| crystal | symmetry | case | lab value | theory | remark | result |
|---|---|---|---|---|---|---|
| CsRbTl2I8 | I-4 | - | - | r2SCAN+rVV10 | - | volume per atom 47.9 Å^3/atom |
| CaAg$_2$GeS$_4$ | No. 23 | - | - | r²SCAN | signs depend on the cell's orientation | frequency-doubling coefficient d$_{14}$ -5.97 pm/V |
| Ag$_2$AlS$_3$ | No. 44 | - | - | r²SCAN | - | elastic modulus c$_{44}$ 21.0 GPa; elastic modulus c$_{55}$ 22.3 GPa; elastic modulus c$_{66}$ 7.0 GPa |
| Ni6InSn | P4/mmm | Fe substituting for Ni (next to 2 In, 8 Ni and 2 Sn), 1 in 24 | - | r²SCAN | - | N(E) within ~0.4 eV of E$_F$ 0.672 states/eV per atom; electron spin polarization in an energy window around E$_F$ -38.24 %; total spin magnetic moment of the cell 7.049 μ_B; maximum site-projected spin moment 3.076 μ_B |
| HfTiO4 | P2/c | interstitial Ti, in the growth that favours it most | - | r2SCAN with HSE06 band edges | further charges may be stable | charge-state +4 formation energy (E$_F$ at the VB maximum) -10.92 eV; charge-state +3 formation energy (E$_F$ at the VB maximum) -7.67 eV; charge-state +2 formation energy (E$_F$ at the VB maximum) -4.13 eV; charge-state +1 formation energy (E$_F$ at the VB maximum) -0.36 eV; charge-state 0 formation energy (E$_F$ at the VB maximum) 3.51 eV |
| Ca$_{0.9}$Sr$_{0.1}$Ni$_4$O$_8$ | No. 166 | statistically disordered mixed crystal | - | r2SCAN+U | - | mixing energy per atom (ΔE$_{mix}$) 1.2 meV/atom; mixing enthalpy interaction parameter 0.172 eV per shared site; net magnetic spin moment μ$_{spin}$ 0.00 Bohr magnetons per atom; mass per unit volume 4.34 g/cm3; relative excess volume V^E/V$_{Vegard}$ 0.0 % |
| ordered GaSb$_{0.5}$P$_{0.5}$ | No. 115 | - | - | r2SCAN+rVV10 | - | 1D u$_{rms}$(Ga) at 0 K 0.044 Å; 1D u$_{rms}$(Sb) at 0 K 0.037 Å; 1D u$_{rms}$(P) at 0 K 0.049 Å |
| CaIrGa4 | Pmma | - | - | r2SCAN with the coupling to phonons | - | γ (r2SCAN) 4.13 mJ/(mol K²) |
| BaNiGe$_3$ | No. 107 | - | - | r²SCAN | - | bulk modulus K 77 GPa |
| gadolinium(III) oxide | - | (0001) thin film, approx. thickness 12 Å, Se instead of the outermost O | - | GGA-PBEsol | - | EA 5.52 eV |
| silver bismuthate | No. 148 | holes | - | r2SCAN + SOC | The undoped crystal's own electrons and holes change the coefficient by 10 μV/K or more up to 10²¹ per cm³ at 300 K, up to 10²¹ at 600 K and up to 10²¹ at 900 K, and the second set's often at heavier doping and lower temperature too. Those values, of which some even have their sign reversed, hang on the overlap, and on giving electrons and holes the same relaxation time. r2SCAN can close a real gap. HSE06 gives these bands no gap | absolute Seebeck coefficient S(T = 900 K) at doping level N = 1e+18 cm⁻³ -52 uV/K; absolute Seebeck coefficient S(T = 900 K) at doping level N = 1e+19 cm⁻³ -52 uV/K; absolute Seebeck coefficient S(T = 900 K) at doping level N = 1e+20 cm⁻³ -51 uV/K; absolute Seebeck coefficient S(T = 900 K) at doping level N = 1e+21 cm⁻³ -36 uV/K |
| potassium tetratitanate | No. 12 | temp. 300 K | - | r²SCAN | - | cubic force at classical thermal amplitudes (% of harmonic) 15; percentage share of four-phonon interactions in the scattering of heat-conducting phonons 10; coherences' conductivity κ$_C$ as a percentage of total lattice thermal conductivity 24 |
| CdCl2-type nickel diiodide | - | - | optical gap 1.58 eV (assuming an indirect gap, at 7 K, from a Tauc plot of photocurrent, on a thick exfoliated flake) | PBE+U | - | calculated band-gap energy 1.54 eV |
| PdScF6 | P-1 | (010) surface, ending in F over 2 F | - | r²SCAN | - | height of occupied surface states above the valence-band maximum (VBM) 0.15 eV; E$_{CBM}$ − E$_{SS}$ (lowest unoccupied surface state) 0.17 eV; azimuthally averaged tensile surface stress 0.2 N/m |
| CdAl$_8$ | No. 139 | - | - | PET-MAD-S 1.6 (machine-learned potential) | - | volume per atom 16.7 Å^3/atom |
| LuAgMgTe3 | P63mc | - | - | r²SCAN | - | volume per atom 31.9 Å^3/atom |
| KGdO$_2$ | No. 166 | - | - | r²SCAN | - | calculated band-gap energy 4.20 eV |
| La$_2$NbRh$_4$As$_3$ | No. 115 | - | - | r²SCAN | - | volume-normalized absorption cross section of a small nanosphere in water (400–700 nm) 11 μm²/μm³; volume-normalized absorption cross section of a small nanosphere in water (700–1350 nm) 4.4 μm²/μm³ |
| Hf$_3$Ge$_2$ | No. 127 | neutral $\mathrm{V_{Hf}}$, 2a site (0, 0, 0), Hf-rich conditions | - | r²SCAN | - | unrelaxed defect formation energy 3.41 eV |
| tellurium disulfide | No. 164 | - | - | r2SCAN+rVV10 | - | mass per unit volume 4.32 g/cm3; cohesive energy 2.80 eV atom⁻¹ |
| La$_2$MgHfO$_6$ | No. 148 | - | - | HSE | - | calculated minimum vertical gap between the valence and conduction bands 6.34 eV; calculated band gap with SOC 6.27 eV; calculated SOC-corrected minimum direct gap 6.29 eV |
| Ca3Cu2O4I2 | I4/mmm | - | - | r2SCAN+rVV10 | - | energy above the convex hull 0.0 meV/atom; cohesive energy 4.67 eV atom⁻¹; mass per unit volume 4.88 g/cm3; energy of formation including the spin-orbit interaction -2.008 eV atom⁻¹ |
| Li$_2$CaSiSe$_4$ | No. 121 | - | - | r²SCAN | - | energy above the convex hull 17 meV/atom; cohesive energy 3.83 eV atom⁻¹; mass per unit volume 3.66 g/cm3 |
| Pt$_2$Au$_3$ | No. 166 | - | - | r²SCAN | metallic, and in good metals electrons carry most of the heat | B/G 5.42; longitudinal sound velocity 3.50 km s⁻¹; shear wave velocity 1.35 km s⁻¹; average elastic wave velocity v$_m$ 1.53 km s⁻¹; Debye temp. 178 K; minimum lattice thermal conductivity κ$_{min}$ 0.53 W/mK |